Computed values

SevenNet-l3i5 (machine-learned potential) gives HfMoSi<sub>2</sub>C<sub>4</sub> (space group P3m1, No. 156) (-1% biaxial strain parallel to (0001)) a volume per atom of 12.6 Å³ per atom. r2SCAN meta-GGA predicts that Pt<sub>2</sub>Au<sub>2</sub>ZrO<sub>5</sub> (space group Pmn2<sub>1</sub>, No. 31) has a volume per atom of 13.3 Å³ per atom. HSE06+D3 predicts that Ge<sub>2</sub>H<sub>6</sub>O<sub>2</sub>Se (space group Cmcm, No. 63) has a volume per atom of 14.3 Å³ per atom. GFN1-xTB (tight binding) gives PbGe<sub>2</sub>Si<sub>5</sub> (space group Pmm2, No. 25) (at 8 GPa) a volume per atom of 22.6 Å³ per atom. PET-OMAD-S (machine-learned potential) gives La<sub>4</sub>Ag<sub>3</sub>AuSi<sub>4</sub> (space group Imm2, No. 44) a volume per atom of 22.4 Å³ per atom. MACE-MPA-0 (machine-learned potential) predicts that Hf<sub>2</sub>NiAsP (space group P6<sub>3</sub>/mmc, No. 194) has a volume per atom of 16.5 Å³ per atom. HSE06 hybrid DFT predicts that AgSn<sub>2</sub> (space group Fm-3m, No. 225) (+1.6% biaxial strain parallel to (111)) has a volume per atom of 25.6 Å³ per atom. B3LYP gives diiron arsenide (space group P4/nmm, No. 129) a volume per atom of 15.2 Å³ per atom. Experimentally, it has a volume of 13.10 Å³/atom (diffraction). HSE06 hybrid DFT predicts that ZnN<sub>6</sub> (space group C2, No. 5) has a volume per atom of 14.9 Å³ per atom. MS-B86bl predicts that InGa<sub>2</sub>AlSb<sub>4</sub> (space group Amm2, No. 38) (-1% biaxial strain parallel to (100)) has a volume per atom of 30.6 Å³ per atom. DFT (PBEsol) gives Mg<sub>2</sub>RhAl (space group P6<sub>3</sub>/mmc, No. 194) a volume per atom of 17.3 Å³ per atom. r²SCAN+SOC gives cadmium monoxide (space group P6<sub>3</sub>mc, No. 186) a volume per atom of 16.3 Å³ per atom. As measured, CdO (Fm-3m) has a volume of 12.94 Å³/atom (diffraction). SevenNet-l3i5 (machine-learned potential) predicts that Bi<sub>3</sub>RuAl<sub>2</sub>O<sub>9</sub> (space group P-3m1, No. 164) has a volume per atom of 11.4 Å³ per atom. r2SCAN meta-GGA predicts that a random mixed crystal of Tm<sub>0.25</sub>Ca<sub>0.75</sub>Ni<sub>2</sub>Ge<sub>2</sub> (space group I4/mmm, No. 139) has a volume per atom of 16.1 Å³ per atom. r2SCAN meta-GGA predicts that Mg<sub>8</sub>IrSn<sub>2</sub> (space group Immm, No. 71) has a volume per atom of 21.1 Å³ per atom. MACE-MPA-0 (machine-learned potential) gives Mg<sub>4</sub>SnSb (space group P4/mmm, No. 123) a volume per atom of 26.3 Å³ per atom.